Calculated properties

ordered MgSe0.5S0.5 in I-42d | r²SCAN | stiffness coefficient c11 69.0 GPa | stiffness coefficient c12 47.6 GPa | stiffness coefficient c13 47.7 GPa | stiffness coefficient c33 68.7 GPa | stiffness coefficient c44 29.0 GPa | stiffness coefficient c66 28.7 GPa
3R-CaSi2 in R-3m | r²SCAN | pressure coefficient of the highest-frequency mode 6.3 cm-1/GPa | −d ln ω_max/d ln V 0.99 | γ_min for phonon modes with ω ≥ 50 cm-1 0.86 | bulk modulus 67 GPa
FO12P3Sr5 in P63/m | r²SCAN | ρ 4.12 g/cm^3 | energy relative to competing phases -24 meV/atom | cohesive energy of the solid 5.84 eV/atom; vs measured: density = 4.132 g/cm³ (hexagonal, calculated from X-ray cell)
Mn6O12Sr in C2/m | r2SCAN+U shifted to the HSE06 gap | calculated optical absorption onset relative to E_g 0.18 eV | direct optical absorption onset E_onset at 10 μm⁻¹ 1.89 eV | direct-transition absorption coefficient α(589 nm) 7.1 per μm | photovoltaic efficiency limit of a 0.5 μm film from direct optical transitions 23.9 %
In5Ga2Bi2 in Cmce | r2SCAN+rVV10 | mean Bader effective charge Q_B of In 0.23 e | mean Bader effective charge Q_B of Ga -0.27 e | mean Bader effective charge Q_B of Bi -0.30 e
BiNa2Rb in Pmmn | HSE | calculated VBM–CBM gap 0.30 eV
CrMgPd6 in P4/mmm, neutral vacancy on the magnesium sublattice, 32-atom cell | r²SCAN | mean density of states in a window of roughly ±0.4 eV centred on E_F 0.994 states/eV per atom | total magnetic moment per cell 0.011 μB | maximum spin magnetic moment on a single atom 3.497 μB
C13H16O2 in C2 | r2SCAN+rVV10 | mean Bader effective charge Q_B of C 0.10 e | mean Bader effective charge Q_B of H 0.07 e | mean Bader effective charge Q_B of O -1.20 e
Al0.69Hf0.31O1.2N0.3 glass | r²SCAN (remark: a learned potential made the glass) | static dielectric constant 13.466
Mg3Cd2Zn3O8 in Pm, In substituting for Zn (site 3 of 3), 1 in 6 | r²SCAN | substitution energy 0.28 eV
Ca2NBr in R-3m, holes | r2SCAN + spin-orbit coupling (remark: The holes are so heavy that they may hop rather than move in bands, which the calculation assumes) | S (300 K, doping 1e+18 cm⁻³) 846 uV/K | S (300 K, doping 1e+19 cm⁻³) 647 uV/K | S (300 K, doping 1e+20 cm⁻³) 449 uV/K | S (300 K, doping 1e+21 cm⁻³) 252 uV/K
amorphous Ge50Si50 oxide | r2SCAN with HSE06's shift (remark: a learned potential made the glass) | calculated optical band gap E_g from the Tauc plot 5.573 eV | index of refraction at 633 nm 1.536
Ba2TiO4 in P21/c, F on O's site, site 4e at 0.28 0.01 0.57 | r2SCAN with HSE06 band edges (remark: further charges may be stable) | number of unpaired electrons (q = +1) 0.00 | number of unpaired electrons (q = 0) 1 | number of unpaired electrons (q = -1) 0.00
SnO2-ZnO-Ga2O3 glass (43.3 mol% ZnO and 11.1 mol% Ga2O3, balance SnO2) | r2SCAN+rVV10 (remark: a learned potential made the glass; this method failed its lab check; its conductivities tend to be low) | Allen–Feldman κ at 600 K 0.920 W/(m K)
Ti6CN3 in P21/m | r²SCAN | ε_2^inter(3 eV) 14 | ε_2^inter(5 eV) 9.0
BeP4Si2Zn in I-4, CB electrons | r2SCAN + spin-orbit coupling | S (900 K, doping 1e+18 cm⁻³) -657 uV/K | S (900 K, doping 1e+19 cm⁻³) -460 uV/K | S (900 K, doping 1e+20 cm⁻³) -266 uV/K | S (900 K, doping 1e+21 cm⁻³) -107 uV/K
BiCa2 in I4/mmm | r2SCAN+rVV10 | linear pressure coefficient of E_g -26.0 meV/GPa | calculated ∂E_g/∂(ln V) 0.91 eV | calculated dE_g^dir/d ln V 1.80 eV | bulk modulus of elasticity 35.1 GPa
OSc6Zr2 in C2/m | r²SCAN | ρ 4.05 g/cm^3 | energy relative to competing phases 59 meV/atom | cohesive energy of the solid 4.93 eV/atom | density of states at the Fermi energy 1.09 per eV per atom
Cu2ZnSiTe2S2 in Fmm2, at 600 K | r²SCAN | κ_L 2.2 W/(m K) | isotopically pure lattice thermal conductivity 2.2 W/(m K) | lattice thermal conductivity at a crystallite size of 100 nm 1.4 W/(m K) | thermal diffusivity α (lattice only) 1.2 mm²/s | C_V per unit volume 1.84 MJ/(m³ K) | heat-capacity-weighted anharmonic phonon linewidth as a percentage of frequency 6.9
CsGeKTe3 in P-1 | r2SCAN+rVV10 | Ge–Te nearest-neighbor distance 2.53 angstrom | K–Te nearest-neighbor distance 3.43 angstrom | Cs–Te nearest-neighbor distance 3.79 angstrom
Sn3GeO5 in P21 | r²SCAN | mean atoms-in-molecules (AIM) basin volume for Sn 22.6 Å3 | mean atoms-in-molecules (AIM) basin volume for Ge 8.2 Å3 | mean atoms-in-molecules (AIM) basin volume for O 14.5 Å3
KLaTiO4 in P4/nmm, interstitial He | r²SCAN | binding energy for single-He insertion -0.50 eV | ΔV_rel(He_i) 5.2 Å3 | ΔM_tot of the cell on adding one He atom 0.00 μB
As2F2HfO6 in P-3m1 | SevenNet-l3i5+D3(BJ) (machine-learned potential) | lowest ω_opt(Γ) (< 0 if imaginary) -45.70 cm⁻¹
NiPS3 in R-3 | HSE | calculated VBM–CBM gap 2.93 eV; vs measured: NiPS3 (C2/m): band gap = 1.6 eV